We ran MACE-MPA-0 (machine-learned potential) on Pb$_4$Cd$_2$SeS$_3$Te$_2$ in Cm and found that its bulk modulus K is 44 GPa. When In3SnBi in P21/m is calculated with MACE-MPA-0 (machine-learned potential) (remark: doubtful: it relaxed to a cell whose proportions differ from the given one's by over 8%), the bulk modulus K is 35 GPa. We ran r²SCAN on SrCa6Sn3N2 in Cmmm and found that its bulk modulus K is 50 GPa. When ZrRh$_6$Zn$_5$ in Cmmm is calculated with r²SCAN, the bulk modulus K is 193 GPa. We ran r²SCAN on Nb$_4$N$_5$ in I4/m and found that its bulk modulus K is 290 GPa. We ran r²SCAN on LaCuGe in P6$_3$/mmc and found that its bulk modulus K is 83 GPa. When TaV$_2$Te$_6$ in C2/m is calculated with r2SCAN+rVV10, the bulk modulus K is 30 GPa. We ran r2SCAN+rVV10 on ordered In$_{0.75}$Al$_{0.25}$Bi in P-42m and found that its bulk modulus K is 32 GPa. We ran r2SCAN+rVV10 on PbTi$_2$O$_5$ in Pmmn and found that its bulk modulus K is 57 GPa. We ran HSE06+D3 on bcc K and found that its bulk modulus K is 4 GPa. Experimentally, it has a bulk modulus of 3.2 GPa (300 K). We ran r²SCAN on Mo4Co2C in Fd-3m and found that its bulk modulus K is 285 GPa. We ran HSEsol+SOC on IrRhZnAl in F-43m and found that its bulk modulus K is 239 GPa. When defect chalcopyrite CdGa$_2$Se$_4$ is calculated with r2SCAN+rVV10, the bulk modulus K is 41 GPa. When CdGa2Se4 (I-4) is measured, the bulk modulus is 42 GPa (defect chalcopyrite, high-pressure X-ray diffraction). We ran PBEsol on Fe5Co2Pt2Ni in P4mm and found that its bulk modulus K is 220 GPa. When Ti$_3$MoAl$_2$ in P-3m1 is calculated with EAM (force field), the bulk modulus K is 104 GPa. When ordered Sr$_{2.5}$Ca$_{0.5}$Sb$_2$ in C2/m is calculated with r2SCAN+rVV10, the bulk modulus K is 29 GPa. When SrZn$_2$AlSi in Imm2 is calculated with r²SCAN, the bulk modulus K is 67 GPa. When Ba$_3$CaCo$_2$O$_8$ in P-3m1 is calculated with r2SCAN+U, the bulk modulus K is 80 GPa. When BaZrO$_3$ in R-3c is calculated with r²SCAN, the bulk modulus K is 155 GPa. We ran SevenNet-l3i5 (machine-learned potential) on LaZrC2 in R-3m and found that its bulk modulus K is 159 GPa. When Zr$_2$AuCu in Cmmm is calculated with PBEsol, the bulk modulus K is 133 GPa. We ran SevenNet-l3i5 (machine-learned potential) on ScNbNi4Al2 in P-6m2 and found that its bulk modulus K is 154 GPa. When Al$_3$CrS$_6$ in R3 is calculated with r²SCAN, the bulk modulus K is 79 GPa. We ran r²SCAN on La$_2$Si$_2$O$_7$ in P2$_1$/c and found that its bulk modulus K is 117 GPa. We ran r2SCAN+rVV10 on Ba$_6$Bi$_3$O$_2$ in I4/mmm and found that its bulk modulus K is 34 GPa. When In$_7$TaSe$_{20}$ in P1 is calculated with r2SCAN+rVV10, the bulk modulus K is 15 GPa. We ran r2SCAN+rVV10 on ordered MgTe$_{0.75}$S$_{0.25}$ in P-4m2 and found that its bulk modulus K is 43 GPa. When TcPt$_{15}$Se$_{16}$ in Fmmm is calculated with r²SCAN, the bulk modulus K is 110 GPa. We ran r2SCAN+U on SmCrO$_4$ in I4$_1$22 and found that its bulk modulus K is 133 GPa. We ran r²SCAN on Zr3NiRhIrAl3 in P-6 and found that its bulk modulus K is 161 GPa. When BeZnSn$_2$P$_2$As$_2$ in P1 is calculated with PET-OMat-S (machine-learned potential), the bulk modulus K is 62 GPa. When BSF in P21/m is calculated with r2SCAN+rVV10, the bulk modulus K is 22 GPa.